First-principles data

Task: estimate the r2SCAN meta-GGA result for the (001) surface of KTaO₈P₂ (P2₁/c, monoclinic).
Answer: E_vac − E_VBM 7.49 eV

Experimentally, WSnO4 (Pnna) has a band gap of 1.7 eV (α, orthorhombic). Experimentally, WSnO4 (β, P213) has an optical gap of 2.91 eV (powder, microcubes).
Q: What does HSE06 hybrid DFT give for orthorhombic WSnO₄?
A: The calculated direct band gap is 1.95 eV and the calculated band gap with SOC is 1.83 eV.

Q: What does r2SCAN with HSE06 band edges give for O vacancy in Ba2Al2O5 (Imma) (site 4c at 0.25 0.25 0.25, in the growth that favours it most) (remark: further charges may be stable; The perfect crystal gains by a distortion that a defect or a carrier set off in another calculation, so it is probably unstable at 0 K, and these numbers are for the undistorted form; From another starting structure this defect rearranged the whole cell, so a lower form exists, its energies are upper limits, and its levels may be wrong)?
A: The energy of defect formation with the Fermi level at the gap centre is 0.83 eV.

Task: estimate the r2SCAN+U result for VRaF₆ (C2/m, monoclinic).
Answer: calculated VBM–CBM gap 1.35 eV

Task: estimate the r2SCAN with HSE06 band edges result for an oxygen-on-arsenic substitution in Ga₄CdAs₄S (R3m, rhombohedral) (Wyckoff site 3a, (x, y, z) = (0, 0, 0.05), atomic chemical potentials minimizing the defect formation energy) (remark: further charges may be stable).
Answer: energy of defect formation with the Fermi level at the gap centre 2.21 eV

Task: estimate the rev-vdW-DF2 result for GaLiO₂ (Pna2₁, orthorhombic).
Answer: c33 157 GPa, c44 48.5 GPa and c66 50.2 GPa

Task: estimate the r2SCAN+U result for MnAl2O4 (Imma).
Answer: average phonon frequency of the Mn atoms 230 1/cm, average phonon frequency of the Al atoms 411 1/cm and average phonon frequency of the O atoms 482 1/cm

Q: What does DFT (PBEsol) give for MoTi₂B₂ (P4/mbm, tetragonal)?
A: The ρ(300 K) is 12.8 μΩ cm.

Task: estimate the r2SCAN with HSE06 band edges result for Fe on Hf's site in Hf3ZrO8 (P1) (site 1a at 0.53 0.5 0.94).
Answer: (+1/0) charge transition level above the VBM 1.16 eV, donor ionization energy (+1/0) 4.62 eV, acceptor ionization energy (0/-1) 1.36 eV, (0/-1) charge transition level below the CBM 4.42 eV, (-1/-2) charge transition level above the VBM 3.56 eV and (-1/-2) charge transition level below the CBM 2.22 eV

Task: estimate the PBEsol + SOC result for SnTa3S6 (P63/mcm).
Answer: relative increase in electrical resistivity with temperature at 300 K 0.37 % per K, electrical resistivity at 77 K 8.4 μΩ cm, lowest 8 nm nanowire resistivity among the three axes at 300 K 58 μΩ cm, 300 K current-weighted mean free path of conduction electrons 6.7 nm, Drude scattering time τ at 300 K 16 fs and Wiedemann–Franz electronic thermal conductivity at 300 K 13 W/m-K

Q: What does r2SCAN+rVV10 give for the (100) surface of RuTiTe (F4̄3m, cubic)?
A: The E_surf is 1.86 J m⁻².

Q: What does r2SCAN+rVV10 give for melt-quenched amorphous Si₀.₈₄Mg₀.₁₆O₀.₄₂N₀.₉₄ (remark: a learned potential made the glass)?
A: The density is 2.89 g cm⁻³.

Task: estimate the r2SCAN meta-GGA result for interstitial F at the SiO₂/Si₀.₅Ge₀.₅(001) interface (0.81×10¹⁴ atoms/cm²) (remark: another sort of site lies lower; an idealized interface; this method failed its lab check).
Answer: segregation energy E_seg from the Si₀.₅Ge₀.₅ interior -1.46 eV

Q: What does r2SCAN meta-GGA give for SnNiNb₂ (P4/mmm, tetragonal)?
A: The unscreened free-electron (Drude) plasma energy is 4.78 eV, the lowest unscreened intraband plasma energy over electric-field directions is 3.43 eV, the ħω of the lowest plasmon is 19.04 eV, the localized surface plasmon resonance quality factor −ε_1/ε_2 at 633 nm is 0.12, the solar absorptivity of the opaque material is 39 % and the T_lum (film thickness 10 nm) is 27 %.

Task: estimate the r2SCAN meta-GGA result for ZrMgNa₂Se₄ (P2/m, monoclinic) (+1% biaxial (010) strain at constant perpendicular cell length).
Answer: lowest q = 0 optical phonon frequency ν_opt (minus sign if imaginary) 59.19 1/cm

Task: estimate the r2SCAN meta-GGA result for the (112) surface of W₅V₂ (C2/m, monoclinic) (outermost layer W5V2, subsurface W5V2).
Answer: E_surf 3.40 J m⁻²

Q: What does r2SCAN shifted to the HSE06 gap give for RuLi₂NaH₅ (Immm, orthorhombic)?
A: The RI at 589 nm (along a) is 2.02, the b-axis refractive index at 589 nm is 2.06 and the refractive index at 589 nm for light polarized along c is 2.13.

Task: estimate the r2SCAN meta-GGA result for Cu₂Pd₃Sr (P6/mmm, hexagonal).
Answer: distance between the nearest palladium and copper atoms 2.57 Å and distance between the nearest strontium and copper atoms 3.15 Å

Q: What does optB88-vdW give for Sn substituting for As in NaScAs2O7 (C2) (25% Sn)?
A: The total spin magnetic moment of the cell is 1 μ_B and the highest spin moment of any atom is 0.557 μ_B.

Task: estimate the r2SCAN meta-GGA result for the (022̄1) surface of Mn₃VTiZr (R3m, rhombohedral).
Answer: E_surf 2.03 J m⁻²

Task: estimate the r2SCAN+rVV10 result for C16H12F16I2N2 (P-1).
Answer: energy above the convex hull 309 meV/atom, atomisation energy per atom 4.47 eV atom⁻¹, density 2.37 g cm⁻³ and heat of formation with spin-orbit effects included -0.761 eV atom⁻¹

Task: estimate the rSCAN result for BaNa₂S₂ (I4/mmm, tetragonal).
Answer: harmonic mean of the directional hole effective masses 0.758 m0

Q: What does r2SCAN+rVV10 with HSE06 band edges give for the selenium vacancy in In₂Ag₂TeSe₃ (C2, monoclinic) (Wyckoff position 2b at (0, 0.76, 0.5)) (remark: further charges may be stable)?
A: The (+2/0) charge transition level above the VBM is 0.06 eV and the (+2/0) charge transition level below the CBM is 0.87 eV.

Task: estimate the DFT (PBEsol) result for BaPtAuGe2 (I-4m2).
Answer: atomic volume 21.7 Å³/atom

As measured, LaAlO3 (Pm-3m) has a volume of 11.08 Å³/atom (diffraction).
Q: What does MACE-MPA-0 (machine-learned potential) give for cubic LaAlO3 (Pm-3m)?
A: The atomic volume is 11.1 Å³/atom.

Q: What does r2SCAN+U give for AlFeF₆ (R3̄, rhombohedral) (at a temperature of 600 K)?
A: The 3rd-order/2nd-order force ratio in percent for thermal displacements with classical statistics is 24, the percentage contribution of four-phonon processes to the scattering of heat-carrying phonons is 18 and the 100 × κ_C/(κ_P + κ_C) is 15.

Q: What does r2SCAN meta-GGA give for SnMgTeO₆ (P321, trigonal)?
A: The calculated direct band gap with SOC is 3.07 eV.

Task: estimate the r2SCAN+D4 result for La₄N₃ (R3̄m, rhombohedral) (remark: the magnetic order is undecided).
Answer: maximum atomic magnetic moment μ_max 0.03 μ_B, magnetization 0.03 T and absolute value of the spin polarization at E_F 25 %

Q: What does PET-OMat-S (machine-learned potential) give for CrGeN₂ (P6₃/mmc, hexagonal)?
A: The lowest q = 0 optical phonon frequency ν_opt (minus sign if imaginary) is 71.31 1/cm.

Task: estimate the r2SCAN meta-GGA result for In₂ZnAu₄Ca (R3̄m, rhombohedral).
Answer: Fermi-level DOS including spin-orbit effects 0.30 per eV per atom

When unstrained SrSe (Fm-3m) is measured, the smallest direct gap is 4.47 eV (single crystal, optical spectra).
Q: What does HSE06 hybrid DFT give for SrSe (Pm-3m) (on the lattice of BaSe)?
A: The calculated direct gap E_g,dir is 2.230 eV and the harmonic mean of the directional hole effective masses is 0.408 m0.

Task: estimate the r2SCAN meta-GGA result for Cu₃Pd₃Mn (P6₃/m, hexagonal).
Answer: product of resistivity and electron mean free path along the least favourable axis 18.2 ×10⁻¹⁶ Ω m² and transport spin polarization P_t 27 %